Calculated properties

## Ba4Mo13O14N7 [P4/mmm]
a learned potential, at 300 K with vibrations, on a structure that the potential relaxed and DFT didn't results
volume at 300 K with vibrations by a learned potential: 12.33 Å³ per atom

## güggenite (MgCu2O3), (010) surface, slab thickness = 14.3 Å
DFT (PBE) results
remark: doubtful
net moment: 0.08 μB/atom

## Co3Rh [Pm-3m]
r2SCAN meta-GGA results
volume: 11.9 Å³/atom

## NaGaI3Br [P2_1/c]
r²SCAN+rVV10 results
calculated band gap: 3.06 eV

## K2Au2GeSe4 [Fddd], (010) surface, 10.5 Å film
DFT-LDA results
surface ionization energy: 5.25 eV

## wurtzite ZnS, (0001) biaxial strain, ε = +0.75%
PET-OMat-S (machine-learned potential) results
energy relative to the unstrained cell: 1.074 meV/atom
mean in-plane stress, positive in tension: 1.120 GPa

## AuCu3-type YTl3 [Pm-3m], (100) surface
r2SCAN meta-GGA results
surface energy: 0.68 J/m2

## Cs3NiO2(O2)2 [C2]
r²SCAN+U results
density: 3.70 g/cm³

## LaVO4 [P3_121]
r2SCAN meta-GGA results
bulk modulus: 39 GPa
measured: LaVO4 (P21/c): bulk modulus 106 GPa (equation of state)

## Ba2PdUO6 [C2/m]
r²SCAN+rVV10 results
shear modulus: 22.4 GPa
Young's modulus: 62.5 GPa

## LiMgAg [I4mm]
DFT (PBEsol) results
density: 4.49 g/cm³
states at Fermi level: 0.35 per eV per atom

## β-GaS [P6_3/mmc]
r²SCAN+D4 results
net moment: 0.00 μB/atom